DFT results

With DFT (r2SCAN), we obtain for Ra₂SrRuO₆ (No. 225) a magnetic moment of 0.00 μB/atom. With r2SCAN+U+rVV10, we obtain for KMnBr₂F (No. 123) a magnetic moment of 0.00 μB/atom. With hybrid DFT (HSE06), we obtain for MoInO₄ (No. 109) a magnetic moment of 0.17 μB/atom. With r2SCAN+rVV10, we obtain for HfV2Se6 (C2/m) a magnetic moment of 0.25 μB/atom. With DFT (r2SCAN), we obtain for ordered MgMnSi₀.₇₅Ge₀.₂₅ (No. 107) (remark: not the ground state) a magnetic moment of 0.83 μB/atom. With DFT (r2SCAN), we obtain for Ba₂GaSi (No. 11) a magnetic moment of 0.16 μB/atom. Calculations on Ti₂Nb₂CrN₅ (No. 166) (R3̄m atomic arrangement with 29% mixed pairs) with HISS yield a magnetic moment of 0.26 μB/atom. With DFT (r2SCAN), we obtain for Tb₂PtCu (No. 11) (remark: 4f moments left out) a magnetic moment of 0.00 μB/atom. With DFT (r2SCAN), we obtain for Zr2NbAl2 (P4/mbm) a magnetic moment of 0.00 μB/atom. With DFT (r2SCAN), we obtain for Fe₂RhPt (No. 123) a magnetic moment of 0.00 μB/atom. With r2SCAN+U, we obtain for Li₄Ni₅O₁₀ (No. 2) a magnetic moment of 0.00 μB/atom. Calculations on Na₂AlUS₅ (No. 36) with DFT (r2SCAN) yield a magnetic moment of 0.00 μB/atom. Calculations on TmAuGe (No. 186) with HISS yield a magnetic moment of 0.67 μB/atom. With DFT (r2SCAN), we obtain for Sc₈InS₄ (No. 87) a magnetic moment of 0.00 μB/atom. Calculations on Cs₂Rb₆K₆Si₄Te₃F₂₄ (No. 119) with DFT (r2SCAN) yield a magnetic moment of 0.00 μB/atom. With DFT (r2SCAN), we obtain for SrCoCuGe₂ (No. 119) a magnetic moment of 0.00 μB/atom. With DFT (r2SCAN), we obtain for Sr8RuIrO12 (R-3) a magnetic moment of 0.14 μB/atom. With PBE0, we obtain for strontium gallium tantalate (Sr₂GaTaO₆) (No. 87) a magnetic moment of 0.00 μB/atom. With DFT (r2SCAN), we obtain for Cd₂ZnS₃ (No. 36) a magnetic moment of 0.00 μB/atom. With DFT (r2SCAN), we obtain for Ca₂MnH₆ (No. 225) a magnetic moment of 0.00 μB/atom. With r2SCAN+rVV10, we obtain for BiSc₃Te₆ (No. 8) a magnetic moment of 0.00 μB/atom. With DFT (r2SCAN), we obtain for Ti₆MnBi₂ (No. 189) a magnetic moment of 0.00 μB/atom. With DFT (r2SCAN), we obtain for Nb₆FeAl (No. 200) a magnetic moment of 0.00 μB/atom. Calculations on Sc₃Nb (No. 25) with DFT (r2SCAN) yield a magnetic moment of 0.17 μB/atom. Calculations on InTiVI6 (C2) with r2SCAN+U+rVV10 yield a magnetic moment of 0.44 μB/atom. Calculations on Heusler Co₂MnSn with DFT (r2SCAN) yield a magnetic moment of 1.30 μB/atom. As measured, it has a saturation moment per atom of 1.235 μB (powder, 5 K, SQUID). Calculations on SrPb₂NpO₈ (No. 65) with DFT (r2SCAN) yield a magnetic moment of 0.00 μB/atom. With r2SCAN+rVV10, we obtain for tellurium disulfide (TeS₂) (No. 166) a magnetic moment of 0.00 μB/atom. With DFT (LDA), we obtain for manganese distannide (MnSn₂) (No. 140) a magnetic moment of 0.80 μB/atom. With DFT-PBEsol, we obtain for AcRuCoO₆ (No. 149) a magnetic moment of 0.21 μB/atom. With DFT (r2SCAN), we obtain for Co2Hf2NbN5 (Cmc21) a magnetic moment of 0.00 μB/atom. Calculations on PuPd₂ (No. 227) with DFT (LDA) yield a magnetic moment of 1.76 μB/atom.